Calculated properties

When Nb₂VW in P4/mmm is calculated with r2SCAN, the cell volume per atom is 16 Å³/atom.
When BiIn₄ in P-3m1 (uniaxially strained by -1.6% along [1-100]) is calculated with LDA, the cell volume per atom is 26 Å³/atom.
When Ca2P2S6 in R-3 is calculated with r2SCAN+rVV10, the cell volume per atom is 24 Å³/atom.
When Mo2SiGe3 in C2 is calculated with MACE-MPA-0 (machine-learned potential), the cell volume per atom is 15 Å³/atom.
We ran r2SCAN+rVV10 on Br₃CaClCs₂ in Immm and found that its cell volume per atom is 38 Å³/atom.
When KMgRbSe₄Zn₂ in Cm is calculated with r2SCAN, the cell volume per atom is 26 Å³/atom.
We ran HSE06 on scandium antimonide in P6₃/mmc (NiAs-type starting geometry) and found that its cell volume per atom is 26 Å³/atom. In the lab, ScSb (Fm-3m) shows a volume of 25.05 Å³/atom (diffraction).
When Mg2Nb2O7 in P-1 is calculated with r2SCAN, the cell volume per atom is 13 Å³/atom.